Sr3Ga3Ge2TaO14 (P321, No. 150); DFT-HSE06; HSE06 lattice thermal conductivity in the a direction at 300 K from the phonon BTE: 1.30 W/m·K; lattice thermal conductivity along the b axis at 300 K from the Boltzmann transport equation with HSE06: 1.30 W/m·K; c-axis κ_l at T = 300 K obtained by solving the BTE at the HSE06 level: 1.93 W/m·K; phonon mean free path at 50% cumulative lattice thermal conductivity at 300 K (BTE, HSE06): 8.9 nm; κ_L,avg (300 K, isotopically pure, BTE, HSE06): 1.52 W/m·K; relative weight of the four-phonon channel in the scattering of phonons that carry heat, from HSE06-based Boltzmann transport at 300 K: 19.4 %
lanthanum aluminum oxide (I4/mcm, No. 140); r²SCAN with spin–orbit coupling; r2SCAN E_g w/ SOC: 4.06 eV; vs experimental value: LaAlO3 (R-3c): band gap 5.6 eV (single crystal, optical measurement)
Ba2MgThSe5 (Cmc21, No. 36); r²SCAN+rVV10; modulus of the thorium nuclear quadrupole coupling e²Qq/h: 910 MHz; position of the highest-frequency peak in the thorium NQR spectrum: 262 MHz
Li6BeZrF12 (I41/amd, No. 141); DFT-r2SCAN; modulus of the zirconium nuclear quadrupole coupling e²Qq/h: 7.47 MHz; position of the highest-frequency peak in the zirconium NQR spectrum: 2.24 MHz
Ti4AuInC2(11-20) (P-6m2, No. 187), 6.1 Å thin film; DFT-PBEsol; vacuum work function: 3.6 eV
LaY2Ni4Ga2 (C2/m, No. 12); DFT-r2SCAN; C44: 55.3 GPa; C55: 28.6 GPa; C66: 28.2 GPa; C15: -9.2 GPa; C25: -4.8 GPa; C35: 16.5 GPa
La3BiO7 (Cmcm, No. 63); DFT-r2SCAN; bandgap pressure coefficient α_P: 28.4 meV/GPa; calculated band gap volume deformation potential: -3.30 eV; calculated change in the smallest direct energy gap per unit volumetric strain: -3.52 eV; bulk modulus: 116 GPa
Ti4Co7Ge6 (Im-3m, No. 229); DFT-r2SCAN; mean linear CTE at 300 K: 10.2 ppm/°C; average linear thermal expansion coefficient between 300 and 1000 K: 10.8 ppm/°C; full-QHA average linear expansion coefficient α at 300 K: 10.7 ppm/°C; average Gruneisen parameter at 300 K: 1.75; thermal pressure slope α_V·K_T at 300 K: 5.2 MPa/K; zero-point volume expansion: 0.50 % of volume
CuAsO4 (C2/m, No. 12), T = 600 K; r²SCAN+rVV10; median heat-carrier MFP: 22 nm; median v_g of heat-carrying phonons: 4.6 km s⁻¹; median heat-carrier lifetime: 4.4 ps
Bi2MnSbO8 (Cmmm, No. 65); r²SCAN+U; formation energy per atom: -1.4 eV per atom
LaYTe3 (Pnma, No. 62); r²SCAN+rVV10; effective mass of holes in the a direction: 0.50 m_e; effective mass of holes in the b direction: 0.69 m_e; m_h* (∥ c): 1.0 m_e
Sc2Mg2O (Fd-3m), (110) surface; r²SCAN+rVV10; specific surface energy: 1.2 J/m^2
C14H28N2O4 (P-1); r²SCAN+rVV10; K/μ: 2.58; longitudinal wave velocity: 4.25 km s⁻¹; speed of sound (transverse waves): 2.15 km s⁻¹; average sound velocity: 2.41 km s⁻¹; Debye temperature T_D: 359 K; minimum phonon thermal conductivity: 1.2 W/m·K
full-Heusler Co2FeSi; N12; electronic density of states near the Fermi level (within about 0.4 eV): 1.258 states/eV per atom; largest local spin magnetic moment μ_spin: 2.614 μ_B; vs experimental value: ordered moment 2.6 μB (L2_1 full Heusler, for Fe, 300 K, XMCD at L2)
Mn7Fe (Fm-3m); DFT-r2SCAN; G: 70 GPa
K3Mn2I8 (R-3m); r²SCAN+U+rVV10; formation energy per atom: -1.1 eV per atom
La2Ni2Ga3Sn (Cmmm); DFT-r2SCAN; hyperbolic bandwidth: 0.00 eV; average interband contribution to Im(ε) in the 800–2500 nm range: 27
K6CuSi2O8 (P-1, No. 2); DFT-r2SCAN; maximum phonon frequency: 987 1/cm; frequency of the highest longitudinal optical (LO) mode at the Γ point: 987 1/cm; average phonon frequency: 329 1/cm; Debye temperature Θ_D based on the mean phonon frequency ⟨ω⟩: 630 K; largest frequency gap in the phonon band structure: 206 1/cm; ZPVE: 61.1 meV per atom
K2UAs2Se6 (P-1, No. 2); r²SCAN+rVV10 shifted to the HSE06 gap; n(589 nm) nearly ⊥ ab: 2.32; refractive index n at 57° from [100] (λ = 589 nm): 2.75; RI at 589 nm (vibration direction 28° from b): 2.77
Sc2SiSe (I41/amd, No. 141); r²SCAN+rVV10; G: 55 GPa; Young modulus: 135 GPa
ErV2Ga4 (I4/mmm, No. 139); DFT-r2SCAN; Bader partial charge averaged over Er sites: 1.49 e; Bader partial charge averaged over V sites: 0.67 e; Bader partial charge averaged over Ga sites: -0.71 e
ScZr2Al (I4/mmm); TM; formation energy per atom: -0.3 eV per atom
VNi2Sn2 (P21/c, No. 14), double counting: fixed, bands: pbesol, kelvin: 600; PBEsol+DMFT at 600 K with a fixed double counting; percentage of magnetic-ion-derived states at the poorer edge of the DMFT gap E_g, reported as 0 if E_g is zero or set by a wide band: 0.00 %
NaAgF4 (Fmmm, No. 69), K_{Na} center, 1 of 4 replaced; RS-DDH; calculated HOMO-LUMO gap: 5.090 eV
Tl2ZnI4 (P21, No. 4); r²SCAN+rVV10; m_h at 6° to the (001) plane normal: 0.76 m_e; effective hole mass along a direction 6° from the a axis: 1.8 m_e; effective mass of holes in the b direction: 2.3 m_e
Sc3ZnN (Pm-3m, No. 221); DFT-PBEsol; polycrystalline Poisson's ratio ν (Hill average): 0.209; polycrystalline longitudinal elastic wave velocity v_l: 7.188 km s⁻¹; S-wave velocity of the polycrystalline material: 4.359 km s⁻¹; Debye temperature Θ_D from the average sound velocity: 563.4 K
Rb2Cd(SeO3)2 (R-3m), Cd on Rb's site; r²SCAN with HSE06 band edges; zero-phonon energy for hole capture at a centre of charge 0: 2.91 eV; reorganization energy for hole capture by the q = 0 defect: 1.22 eV; mean phonon energy E_ph for capture of a hole by the 0 charge state: 34 meV; Huang–Rhys factor (lower bound) for hole capture in the 0 charge state: 36.4; classical barrier ΔE_b for non-radiative hole capture in the 0 charge state: 0.58 eV; vertical emission energy for radiative hole capture by the 0 state: 1.68 eV
ReIr2 (Pnma); DFT-r2SCAN; bulk modulus B: 395 GPa
Ni12AlSb3 (P4/mmm, No. 123), 121Sb Mössbauer spectroscopy; DFT-r2SCAN; mean isomer shift δ with respect to InSb: 2.97 mm/s
V3Ni20B6 (Fm-3m), Ni and V on each other's sites, charge: 0; DFT-r2SCAN; swap energy ΔE_swap for two nearby atoms: 0.99 eV
wurtzite boron monophosphide (P63mc, No. 186), V_{P}^{0} center, at the P-rich extreme; DFT-r2SCAN; unrelaxed E_form: 6.34 eV; change in net magnetic moment: 1 μ_B
Fr2NaInBr6 (Fm-3m, No. 225); r²SCAN+rVV10; distance to the convex hull: 0.0 meV per atom; volumetric mass density: 5.16 g/cc; formation energy with SOC: -1.621 eV per atom